1. niccolite (nickel arsenide): PET-OMAD-S (machine-learned potential) atomic volume 14.0 Å^3/atom [measured: volume 14.07 Å³/atom (diffraction)]
2. Zr3I5Cl [C2/m]: HSE theoretical direct band gap 0.77 eV
3. rutile germanium dioxide [P42/mnm], at 6 GPa: HSE06@PBE theoretical VBM–CBM gap 3.74 eV [measured: GeO2 (rutile, P42/mnm) at ambient pressure: band gap 4.68 eV]
4. AgAlTe2 (silver aluminum telluride) [Pmc21]: r²SCAN E_f -0.42 eV per atom
5. HfTaNb4 [P-3m1], pair: Hf Nb: a learned potential, in random cells that it relaxed and DFT didn't E_ord (MLIP energies, cells relaxed with the MLIP and not DFT) 1 meV per atom
6. NiMo2O7 [C2/c]: r²SCAN theoretical direct band gap 2.03 eV
7. RaAg2Tl [Cmcm]: r²SCAN E_f -0.20 eV per atom
8. KWB3O8 [P1]: HSE theoretical VBM–CBM gap 4.90 eV
9. BeCrO4 (beryllium chromate) [I-4]: r²SCAN+rVV10 mass density 2.55 g/cc, energy relative to competing phases 20 meV per atom, cohesive energy (E_coh) 5.29 eV per atom
10. alpha-lithium aluminate: GGA-PBEsol min. optical phonon freq. at Γ (imag. as negative) 255.9 cm^-1, average electronic part of the relative permittivity 3.113, orientation-averaged linear thermal expansion coefficient αL(300 K) 12.03 ppm/K, CTE perpendicular to c at 300 K 9.508 ppm/K, linear thermal expansivity along c at 300 K 17.07 ppm/K, thermodynamic Grüneisen parameter γth at 300 K 1.472 [measured: LiAlO2 (phase not stated): linear thermal expansion coefficient 12.4 10⁻⁶/K (298 to 1273 K), linear thermal expansion coefficient 12 10⁻⁶/K; LiAlO2 (γ, P41212): linear thermal expansion coefficient 15 10⁻⁶/K (single crystal, along c)]
11. c-silicon, at 8 GPa: GGA-PBEsol (remark: doubtful) orientation-averaged linear thermal expansion coefficient αL(300 K) -0.192 ppm/K [measured: Si (cubic, Fd-3m) at ambient pressure: linear thermal expansion coefficient 2.56 10⁻⁶/K (300 K)]
12. GaSb (gallium antimonide) [I-4m2]: r²SCAN+rVV10 atomic volume 23.1 Å^3/atom